DFT results

- monoclinic C10H8N4O3S (P21): r2SCAN+rVV10 energy above hull 245 meV/atom, cohesive energy 5.07 eV/atom, density 1.67 g/cm³
- orthorhombic AlBS3 (Cmc21), at 300 K: r2SCAN+rVV10 cubic forces at classical thermal displacements percent of harmonic 14, four phonon percent of heat carrying phonons scattering 3, tunnelling percent of conductivity 1
- GaAl(PO4)2 (C2), at 300 K: r²SCAN isochoric heat capacity 1.81 MJ/(m³ K)
- triclinic ordered Si0.75Ge0.25TeI (P1), -0.75% biaxial strain in the (010) plane: r2SCAN+D3(BJ) lowest optical phonon at the zone centre (negative if imaginary) 28.88 cm⁻¹
- orthorhombic Pd2S (P21212): r2SCAN+rVV10 density 8.13 g/cm³, energy above competing phases 49 meV/atom, cohesive energy 4.28 eV/atom, states at Fermi level 0.31 per eV per atom
- tetragonal PrAu2Si2 (I4/mmm): r²SCAN reflectance (450 nm) 51 %, reflectance (550 nm) 49 %, reflectance (633 nm) 50 %, reflectance (650 nm) 50 %
- cubic SrVO3 (Pm-3m), +6.75% shear strain between [110] and [001]: rMS-RPBEl density of states within about 0.2 eV of the Fermi level 0.300 states/eV per atom, spin polarisation near the Fermi level 96.25 %, largest spin moment on one atom 1.036 μB, energy relative to the unstrained cell 18.93 meV/atom, shear stress 7.771 GPa
- orthorhombic BaSrZnP2 (Cmc21), at 600 K: r2SCAN+rVV10 median free path (heat carriers) 9.4 nm, median speed (heat carriers) 2.3 km/s, median lifetime (heat carriers) 4.2 ps
- orthorhombic MgCd2S3 (Imm2): r²SCAN electron mass (along a) 0.22 m_e, electron mass (along b) 0.23 m_e, electron mass (along c) 0.23 m_e
- PtS (P42/m), -2% biaxial strain in the (100) plane: r²SCAN volume 16.9 Å³ per atom; vs measured: unstrained PtS (P42/mmc): volume 18.36 Å³/atom (diffraction)
- tetragonal HfGeSe (P4/nmm): r²SCAN rms displacement along one axis at 0 K (Hf) 0.029 Å, rms displacement along one axis at 0 K (Ge) 0.037 Å, rms displacement along one axis at 0 K (Se) 0.037 Å
- tetragonal ZnTa2O6 (zinc tantalate) (P42/mnm), +1.5% biaxial strain in the (100) plane: GGA-PBEsol volume 11.6 Å³ per atom; vs measured: unstrained ZnTa2O6 (Pbcn): volume 11.32 Å³/atom (diffraction)
- orthorhombic RuAg6Pd2 (Immm), on the lattice of RuPd2Pt6: r²SCAN mean distance to the nearest neighbour 2.736 Å, mean distance from the Ag site to its 12 nearest neighbours 2.772 Å
- trigonal Ti3MoCu2 (P-3m1): PET-OMat-S (machine-learned potential) lowest optical phonon at the zone centre (negative if imaginary) 93.95 cm⁻¹
- a-Ge–Te–Se (36 at.% Ge, 50 at.% Te and 14 at.% Se): r2SCAN with HSE06's shift (remark: a learned potential made the glass) refractive index at 1550 nm 3.967
- RhPdIn2 (P4/mmm): r²SCAN plasma frequency 5.79 eV, rms Fermi velocity 6.63 ×10⁵ m/s, resistivity times mean free path 11.6 ×10⁻¹⁶ Ω m², lowest plasma frequency 5.16 eV, highest plasma frequency 6.89 eV, resistivity times mean free path along best axis 9.06 ×10⁻¹⁶ Ω m²
- tetragonal PrSbTe (P4/nmm): r2SCAN+rVV10 absorption of a small sphere in water (400 to 700 nm) 14 μm²/μm³, absorption of a small sphere in water (700 to 1350 nm) 8.0 μm²/μm³
- rhombohedral Sr2Zr7O16 (R-3): HSE theoretical band gap 5.67 eV
- Tl2HgPu3O12 (C2/m): r²SCAN cohesive energy 4.63 eV/atom, density 8.34 g/cm³, formation energy with spin-orbit coupling -1.993 eV/atom
- monoclinic C24H18Cu2I2N4O3 (C2): r2SCAN+rVV10 electron mass within layers 5.2 m_e, electron density of states mass 5.8 m_e, effective density of conduction states at 300 K 3.5e+20 per cm³, distance to the next conduction band 0.02 eV, hole mass 1.5 m_e, hole mass within layers 1.0 m_e
- MnBi2S4 (C2/m), neutral S-on-Mn antisite (site 1 of 2), 28-atom cell: GGA-PBEsol (remark: not the ground state) net spin moment of the cell 13 μB, largest spin moment on one atom 3.912 μB
- NbSn4S8Se2 (P3m1): BEEF-vdW theoretical band gap 0.00 eV
- Rb2LiLaCl6 (Fm-3m): r2SCAN+rVV10 electron density of states mass 21 m_e, effective density of conduction states at 300 K 2.4e+21 per cm³, distance to the next conduction band 0.08 eV, hole mass 2.1 m_e, hole density of states mass 8.6 m_e, effective density of valence states at 300 K 6.3e+20 per cm³
- tetragonal ZnGa2SiAs4 (I-42m), gallium monovacancy (V_{Ga}): r2SCAN with HSE06 band edges (remark: further charges may be stable) transition level above valence band (+2/+1) 0.18 eV, transition level below conduction band (+2/+1) 1.50 eV, transition level above valence band (+1/-2) 0.46 eV, transition level below conduction band (+1/-2) 1.22 eV, transition level above valence band (-2/-3) 0.81 eV, transition level below conduction band (-2/-3) 0.87 eV